Compound  Symmetry  Case  lab value  Functional  Remark  Result
Cu₃B₂P₂O₉(HPO₄)(OH)₂  No. 9  -  -  r²SCAN+U  -  closest H–O contact distance 0.97 Å; closest B–O contact distance 1.44 Å; closest P–O contact distance 1.51 Å; closest Cu–O contact distance 1.90 Å
Lu₂BiSbO₆  No. 146  biaxially strained by -1% in the (0001) plane  -  r2SCAN meta-GGA  -  calculated electronic band gap 3.6 eV
K4Ni3F10  I4/mmm  -  -  r²SCAN+U  -  hole effective mass in the ab plane 32 m₀
amorphous Sc2O3  -  Ga on Sc's site, mean over sites, Fermi level at the valence band's top, against α-Ga and hcp Sc  -  r2SCAN meta-GGA  the same calculation in HSE06 failed its lab check; a learned potential made the glass  defect formation energy E_f in the +1 charge state 4.33 eV; defect formation energy E_f in the 0 charge state 4.46 eV; defect formation energy E_f in the -1 charge state 8.63 eV; defect formation energy E_f in the -2 charge state 11.99 eV
La₂WC₃  No. 64  -  -  r2SCAN meta-GGA  -  effective mass of electrons along the crystallographic c axis 0.22 m₀; m_e* along a 0.66 m₀; effective electron mass in the b direction 0.68 m₀
AuRhGe₂S₆  No. 14  -  -  r²SCAN+rVV10  -  mean atomic volume 20 Å3/atom
Fe₁₅O₁₆  No. 12  -  -  r²SCAN+U shifted to the HSE06 gap  -  refractive index at 589 nm in a direction 4° from the a axis 2.28; RI at 589 nm (along b) 2.29; refractive index (589 nm, nearly ⊥ ab plane) 2.56
Cs₃CePm₃S₈  No. 166  -  -  r²SCAN+rVV10  4f levels left out  energy above the convex hull 21 meV atom⁻¹; mass per unit volume 4.24 g/cm³
Lu–CdTe(001) interface  -  -  -  r2SCAN meta-GGA  -  interface energy -1.38 J m-2
LiSr₂Pt₄Si₃  No. 115  -  -  r2SCAN meta-GGA  -  Sr quadrupolar coupling constant C_Q (absolute value) 22.0 MHz; highest nuclear quadrupole resonance frequency of strontium 3.66 MHz
FeRh2Cd  P4/mmm  (001) surface  -  r2SCAN meta-GGA  -  work function Φ 4.0 eV
Mg₄Ni₃In₈  No. 115  -  -  r2SCAN meta-GGA  -  plasma frequency ω_p 5.81 eV; √⟨v_F²⟩ 7.61 ×10⁵ m/s; product of resistivity and mean free path 12.4 ×10⁻¹⁶ Ω m²; smallest intraband plasma frequency 4.84 eV; maximum plasma frequency 6.23 eV; product of resistivity and electron mean free path along the most favourable axis 11.0 ×10⁻¹⁶ Ω m²
KVOF3  C2/m  -  -  HSE06 hybrid DFT  -  calculated minimum direct energy gap 4.37 eV
Hf₃TiBi₂P₂  No. 156  -  -  PET-OMAD-S (machine-learned potential)  -  heat of formation -0.9 eV per atom
LaSn2  Cmmm  -  -  r2SCAN meta-GGA  -  superconducting gap Δ 0.13 meV; London penetration depth λ_L 59 nm; coherence length 680 nm; Sommerfeld constant γ including the electron-phonon factor (1 + λ) 5.2 mJ/(K² mol of formula units); total DOS at the Fermi level (both spins) 0.48 per eV per atom; plasma frequency 4.2 eV
LaScCu₂Ge₂  No. 164  -  -  r2SCAN meta-GGA  -  La 5d partial density of states at the Fermi level per eV per La atom 0.64; La 4f partial density of states at the Fermi level per eV per La atom 0.033; Sc 3d partial density of states at the Fermi level per eV per Sc atom 0.56; Cu 3d partial density of states at the Fermi level per eV per Cu atom 0.098; Ge 4s partial density of states at the Fermi level per eV per Ge atom 0.007; Ge 4p partial density of states at the Fermi level per eV per Ge atom 0.15
Cu₂MoSe₄  No. 111  copper-site vacancy, defect formation energy minimized over growth conditions  -  r²SCAN+rVV10 with HSE06 band edges  -  defect formation energy E^f for a mid-gap Fermi level 0.96 eV
LaIr2Al2  I4/mmm  -  -  DFT (PBEsol)  -  elastic stiffness constant C33 183.0 GPa; elastic stiffness constant C44 49.37 GPa; direction-averaged Drude plasma frequency 4.494 eV; basal-plane Drude plasma energy ħω_p 3.606 eV; c-axis unscreened plasma energy 5.882 eV; directionally averaged resistivity–mean free path product 14.19 10⁻¹⁶ Ω m²
Ca₇Sb₃O₂  No. 139  -  -  r2SCAN meta-GGA  -  modulus of rigidity 32.2 GPa; elastic modulus 80.6 GPa; Poisson's ratio (μ) 0.25; mass per unit volume 3.88 g/cm³; bulk modulus 52.8 GPa; universal anisotropy index A^U 0.63
Ta₂AlC(0001) [P6₃/mmc]/GaSb(110) [F4̄3m]  -  -  -  r²SCAN+rVV10  -  shortest film–substrate distance 2.60 Å; interface dipole (ID) 0.99 eV
Na₂USe₄  No. 65  -  -  r²SCAN+rVV10  -  electron effective mass m* 3.30 m₀
SrCdOTe  No. 186  -  -  vdW-DF2  -  elastic Debye temperature θ_D 208.6 K
Sb₄O₄SeS  No. 6  -  -  MACE-MPA-0+D3(BJ) (machine-learned potential)  -  bulk modulus K 25 GPa
uklonskovite (NaMg(SO₄)F·2H₂O)  -  CB electrons  -  r²SCAN with spin–orbit coupling  -  maximum power factor per unit relaxation time (PF/τ) at 300 K 3.0 ×10¹⁰ W/(m K² s); maximum power factor per unit relaxation time (PF/τ) at 600 K 8.4 ×10¹⁰ W/(m K² s); maximum power factor per unit relaxation time (PF/τ) at 900 K 15 ×10¹⁰ W/(m K² s)
Mg₂CdI₆  No. 12  -  -  rVV10  -  heat of formation -1.2 eV per atom
Rh₅Co  No. 164  -  -  MACE-MPA-0 (machine-learned potential)  -  elastic stiffness constant C44 122.2 GPa; Poisson's ratio (Hill) 0.281; polycrystalline longitudinal elastic wave velocity v_l 6.277 km/s; S-wave velocity of the polycrystalline material 3.464 km/s; elastic Debye temperature θ_D 479.0 K
(OF₂)(CF₄)  No. 4  -  -  HSE06+D3  -  calculated electronic band gap 6.6 eV
Ba₃InS₄Cl  No. 140  -  volume = 27.93 Å³/atom (296 K, diffraction)  HSEsol  -  mean atomic volume 27 Å3/atom
delafossite LuAgO₂  -  (0001)-oriented surface, half a plane of Ag termination above O  -  r2SCAN meta-GGA  -  displacement of surface silver atoms away from the middle of the slab -0.69 Å
ZrTiCu₂  No. 225  -  -  r2SCAN meta-GGA  -  ε_2^inter(0.5 eV) 85; ε_2^inter(0.75 eV) 58; ε_2^inter(1 eV) 30; ε_2^inter(1.25 eV) 20; ε_2^inter(1.5 eV) 14; ε_2^inter(2 eV) 9.3
calcium zirconate  No. 63  for T = 600 K  -  r2SCAN meta-GGA  -  v_median of heat carriers along the axis of largest κ 4.0 km/s; median relaxation time τ of the heat carriers in the direction of maximum thermal conductivity 0.95 ps
Ba₃Sr₂In₂  No. 166  -  -  r2SCAN meta-GGA  -  heat of formation -0.4 eV per atom